Computed values

orthorhombic Zn4YBa (Immm, orthorhombic); HSE06 (remark: doubtful: it relaxed to a cell whose proportions differ from the given one's by over 8%; without LO-TO splitting); highest optical phonon frequency at Γ: 161 1/cm
orthorhombic PtCoCuS4 (Imma, orthorhombic); r²SCAN (remark: without LO-TO splitting); highest optical phonon frequency at Γ: 410 1/cm
trigonal Zn3Cd3S2Se4 (P3m1, trigonal), +0.8% axial strain in the [1-100] direction; PET-OMat-S (machine-learned potential) (remark: without LO-TO splitting); highest optical phonon frequency at Γ: 299 1/cm
monoclinic Al3In4P6As (Cm, monoclinic), lattice fixed to that of In4Al3P6Sb; PBEsol (remark: without LO-TO splitting); highest optical phonon frequency at Γ: 412 1/cm
rhombohedral ZnCd2Mg2Te5 (R3m, rhombohedral); HSE06 (remark: without LO-TO splitting); highest optical phonon frequency at Γ: 279 1/cm
Zr2SnS2Se4 (P3m1), +2.4% uniaxial strain along [11-20], other dimensions held; rVV10 (remark: without LO-TO splitting); highest optical phonon frequency at Γ: 296 1/cm
SbSO (I4/mmm), -1% uniaxial strain along [110]; PBEsol (remark: without LO-TO splitting); highest optical phonon frequency at Γ: 508 1/cm
trigonal InBN2 (P3m1, trigonal), lattice fixed to that of GaBN2; PBEsol (remark: without LO-TO splitting); highest optical phonon frequency at Γ: 1395 1/cm
monoclinic In2O3 (C2/m, monoclinic), +3% axial strain in the [100] direction; HSE06 (remark: without LO-TO splitting); highest optical phonon frequency at Γ: 655 1/cm; vs experimental value: unstrained In2O3 (cubic bixbyite, Ia-3): highest zone-centre phonon = 628 cm⁻¹ (powder, 300 K, Raman scattering)
monoclinic Al2Cu2Ba3F16 (P21, monoclinic); r²SCAN (remark: without LO-TO splitting); highest optical phonon frequency at Γ: 705 1/cm
A15 AuV3 (Pm-3n, cubic), biaxial ε∥ = +1.2%, (001) plane; MACE-MPA-0 (machine-learned potential) (remark: without LO-TO splitting); highest optical phonon frequency at Γ: 206 1/cm
tetragonal AlGaBaSe4 (P4/nbm, tetragonal), biaxial ε∥ = +1.5%, (001) plane; HSE06 (remark: without LO-TO splitting); highest optical phonon frequency at Γ: 402 1/cm
tetragonal SnCd2SiP4 (I-4, tetragonal), +2.4% (110) biaxial strain, out-of-plane dimension fixed; r²SCAN (remark: without LO-TO splitting); highest optical phonon frequency at Γ: 430 1/cm
orthorhombic Fe2Mn (Cmcm, orthorhombic), biaxial ε∥ = -2.4%, (100) plane; PET-OMat-S (machine-learned potential) (remark: without LO-TO splitting); highest optical phonon frequency at Γ: 332 1/cm
hexagonal perovskite CdCsCl3; r²SCAN+rVV10 (remark: without LO-TO splitting); highest optical phonon frequency at Γ: 304 1/cm
triclinic BaCu2P2O8 (P-1, triclinic); r²SCAN (remark: without LO-TO splitting); highest optical phonon frequency at Γ: 1160 1/cm
kesterite-type SnZnCu2S4, +1% axial strain in the [001] direction; HSE12s (remark: without LO-TO splitting); highest optical phonon frequency at Γ: 360 1/cm; vs experimental value: unstrained SnZnCu2S4 (I-4): highest zone-centre phonon = 352 cm⁻¹ (single crystal, polarised Raman scattering)
orthorhombic In2Ga3P4Sb (Imm2, orthorhombic), lattice fixed to that of Ga3In2As4Sb; r²SCAN (remark: without LO-TO splitting); highest optical phonon frequency at Γ: 321 1/cm
low-temperature orthorhombic CuLa2O4; PBEsol+U (remark: without LO-TO splitting); highest optical phonon frequency at Γ: 667 1/cm; vs experimental value: highest zone-centre phonon = 684 cm⁻¹ (10 K, infrared reflectance with Kramers-Kronig analysis)
W4MoC5 (P-6m2); PET-OMat-S (machine-learned potential) (remark: without LO-TO splitting); highest optical phonon frequency at Γ: 739 1/cm
cubic TiZr3O (Pm-3m, cubic); PET-OMat-S (machine-learned potential) (remark: without LO-TO splitting); highest optical phonon frequency at Γ: 475 1/cm
Ti2C (R-3m); PET-OMAD-S (machine-learned potential) (remark: without LO-TO splitting); highest optical phonon frequency at Γ: 656 1/cm
La2SiO4Te (Pbcm); r²SCAN (remark: without LO-TO splitting); highest optical phonon frequency at Γ: 931 1/cm
monoclinic Mo2WHfS8 (C2, monoclinic); r²SCAN+rVV10 (remark: without LO-TO splitting); highest optical phonon frequency at Γ: 402 1/cm